B3LYP predicts that cubic Laves phase LaIr2 has a volume of 19.8 Å³/atom. Measurements on LaIr2 (Fd-3m) find a volume of 18.92 Å³/atom (diffraction).
r2SCAN+rVV10 gives LiHgBi [#63] a volume of 23.3 Å³/atom.
r2SCAN meta-GGA predicts that K4P4O12·2H2O [#2] has a volume of 14.2 Å³/atom. In experiments on K4P4O12·2H2O (P-1), the volume is 14.23 Å³/atom (diffraction).
HSEsol gives PbSn2Te3 [P-3m1] a volume of 31.7 Å³/atom.
r2SCAN meta-GGA gives rock-salt barium monoxide a volume of 21.3 Å³/atom.
GGA-PBEsol predicts that Zn6S2Te3Se [P1] (at 1 GPa) has a volume of 23.5 Å³/atom.
HSE06+D3 gives ordered GaSe0.5S0.5 [#160] (R3m order with 50% unlike pairs) a volume of 23.7 Å³/atom.
r2SCAN+rVV10 gives MgPdBi2 [#164] a volume of 24.5 Å³/atom.
r2SCAN+SOC predicts that NbPt [#38] has a volume of 16.6 Å³/atom.
r2SCAN meta-GGA gives Nb2Rh2B3 [#29] a volume of 11.4 Å³/atom.
r2SCAN meta-GGA gives ordered Ga1.5Al0.5O3 [#8] a volume of 10.2 Å³/atom.
r2SCAN+rVV10 predicts that C2H6Te2 [C2/c] has a volume of 13.8 Å³/atom.